Simulation summary

[PBEsol] HgO3Pb [#167]: net magnetic moment = 0.00 μB per atom
[r²SCAN] Cs2SeO3 (cesium selenite) [#62]: volume = 25.1 Å³ per atom
[PBE] B2BrY [#139]: formation energy = -0.84 eV per atom
[r²SCAN] C15 ZrMo2 [Fd-3m]: formation energy = -0.13 eV per atom [experimental value: formation enthalpy = -17.4 kJ/mol (powder, high-temperature direct synthesis calorimetry)]